Calculations on orthorhombic Zn2InPN4 in Pmn21, orthorhombic with DFT-HSE06 yield a calculated minimum direct energy gap of 2.83 eV.
Calculations on Tl2Cd(TeO3)2 in C2/m with DFT-HSE06 yield a calculated minimum direct energy gap of 2.74 eV, a calculated Eg^SOC of 2.27 eV and a calculated minimum direct band gap with spin-orbit coupling of 2.66 eV.
Calculations on thortveitite-type Sc2Ge2O7 with DFT-HSE06 yield a calculated minimum direct energy gap of 6.40 eV, a calculated Eg^SOC of 6.36 eV, a density of 4.21 g cm⁻³ and a ΔE vs. competing phases of -7 meV per atom.
With DFT-HSE06, we obtain for monoclinic Rb3BiPu2Se6 in C2/m, monoclinic a calculated minimum direct energy gap of 2.67 eV.
With DFT-HSE06, we obtain for Ba4SnI4 in C2/m a calculated minimum direct energy gap of 0.65 eV, a calculated Eg^SOC of 0.56 eV and a calculated minimum direct band gap with spin-orbit coupling of 0.64 eV.
Calculations on monoclinic Ba6Ge2O in P21/c, monoclinic with DFT-HSE06 yield a calculated minimum direct energy gap of 0.35 eV, a calculated Eg^SOC of 0.35 eV and a calculated minimum direct band gap with spin-orbit coupling of 0.35 eV.
Calculations on CdAlBiTe in R3m with DFT-r2SCAN yield a calculated minimum direct energy gap of 0.39 eV.
With DFT-HSE06, we obtain for rhombohedral YInTe2 in R3m, rhombohedral a calculated minimum direct energy gap of 1.69 eV, a calculated Eg^SOC of 0.22 eV and a calculated minimum direct band gap with spin-orbit coupling of 1.58 eV.
Calculations on tetragonal BiCuOSe in P4/nmm, tetragonal with DFT-r2SCAN yield a calculated minimum direct energy gap of 0.63 eV.
With DFT-HSE06, we obtain for cubic MnPa6Br15 in Im-3m, cubic a calculated minimum direct energy gap of 0.62 eV.
With DFT-HSE06, we obtain for monoclinic Ba2SrIn2O6 in C2/c, monoclinic a calculated minimum direct energy gap of 4.22 eV, a calculated Eg^SOC of 3.94 eV, a density of 6.47 g cm⁻³ and a ΔE vs. competing phases of 16 meV per atom.
Calculations on orthorhombic Cs3Mg3CH3Br8 in Ama2, orthorhombic with DFT-HSE06 yield a calculated minimum direct energy gap of 5.16 eV and a calculated Eg^SOC of 5.13 eV.
With DFT-HSE06, we obtain for triclinic C12H13N7O3 in P-1, triclinic a calculated minimum direct energy gap of 3.39 eV and a calculated Eg^SOC of 3.37 eV.
With DFT-HSE06, we obtain for monoclinic Bi3InSe6 in P21/m, monoclinic a calculated minimum direct energy gap of 1.26 eV, a calculated Eg^SOC of 0.75 eV and a calculated minimum direct band gap with spin-orbit coupling of 0.84 eV. As measured, Bi1.5In0.5Se3 (alloy, R-3m) has a band gap of 0.6 eV (film, optical).
Calculations on monoclinic Ca2Os2O7 in C2, monoclinic with DFT-r2SCAN yield a calculated minimum direct energy gap of 0.45 eV and a calculated Eg^SOC of 0.00 eV. In the lab, Ca2Os2O7 (Imma) shows an optical gap of 0.24 eV (roughly, a direct gap, at 20 K, by linear extrapolation of optical conductivity, on a polycrystal). In the lab, Ca2Os2O7 (weberite, orthorhombic, Imma) shows a band gap of 0.24 eV (20 K, optical reflectance).
With DFT-HSE06, we obtain for Rb3K11(Se3)(PO4)4 in P1 a calculated minimum direct energy gap of 2.12 eV and a calculated Eg^SOC of 2.11 eV.